First-principles data

r2SCAN meta-GGA gives LaIr2GeSi [I4mm] a phonon-limited resistivity at 300 K of 17.4 μΩ cm.
r2SCAN meta-GGA predicts that YbPb [P4/mmm, no. 123] has a phonon-limited resistivity at 300 K of 15.1 μΩ cm.
r2SCAN meta-GGA predicts that Li [Fm-3m, no. 225] has a phonon-limited resistivity at 300 K of 8.9 μΩ cm. In the lab, Li (bcc, Im-3m) shows a resistivity of 8.5 μΩ cm (273 K, limit for highest purity, annealed).
DFT (PBEsol) predicts that L12 YAl₃ has a phonon-limited resistivity at 300 K of 8.2 μΩ cm.
DFT (PBEsol) gives Nb [Im-3m] (at 20 GPa) (remark: doubtful) a phonon-limited resistivity at 300 K of 12.1 μΩ cm. As measured, Nb (bcc, Im-3m) at ambient pressure has a resistivity of 15.2 μΩ cm (293 K).
DFT (PBEsol) gives Hf2TiC3 [P-3m1] a phonon-limited resistivity at 300 K of 14.7 μΩ cm.
DFT (PBEsol) predicts that CaGaN [P4/nmm] has a phonon-limited resistivity at 300 K of 13.1 μΩ cm.
r2SCAN meta-GGA predicts that fluorite-type LaH2 [Fm-3m] has a phonon-limited resistivity at 300 K of 21.6 μΩ cm. Experiment gives LaH2 (Fm-3m) a resistivity of 30 μΩ cm (295 K).
DFT (PBEsol) predicts that K [Im-3m] (-2% uniaxial strain along [110]) has a phonon-limited resistivity at 300 K of 6.1 μΩ cm. Measurements on unstrained K (Im-3m) find a resistivity of 6.15 μΩ cm (DC).
DFT (PBEsol) predicts that Li₂HgAl [F-43m, no. 216] has a phonon-limited resistivity at 300 K of 7.1 μΩ cm.
DFT (PBEsol) predicts that NaCl-type YSe (biaxial ε∥ = +2%, (001) plane) (remark: doubtful) has a phonon-limited resistivity at 300 K of 41.1 μΩ cm.
DFT (PBEsol) predicts that LaZn₂Ga₂ [I4/mmm, no. 139] has a phonon-limited resistivity at 300 K of 13.6 μΩ cm.
DFT (PBEsol) gives AuCu3-type YIn3 [Pm-3m] (on the lattice of YSn3) a phonon-limited resistivity at 300 K of 15.1 μΩ cm. In experiments on unstrained YIn3 (Pm-3m), the resistivity is 8 μΩ cm (single crystal, 295 K, four-wire resistance).
DFT (PBEsol) predicts that IrCuAl₂ [P4/mmm, no. 123] has a phonon-limited resistivity at 300 K of 11.6 μΩ cm.
DFT (PBEsol) gives Pd5SnSi [P4/mmm] a phonon-limited resistivity at 300 K of 12.4 μΩ cm.
r2SCAN meta-GGA predicts that AlB2-type VB₂ ([0001], [11-20] shear strain component = +2.25%) has a phonon-limited resistivity at 300 K of 8.2 μΩ cm. When unstrained VB2 (AlB2 type, P6/mmm) is measured, the resistivity is 16 μΩ cm (293 K).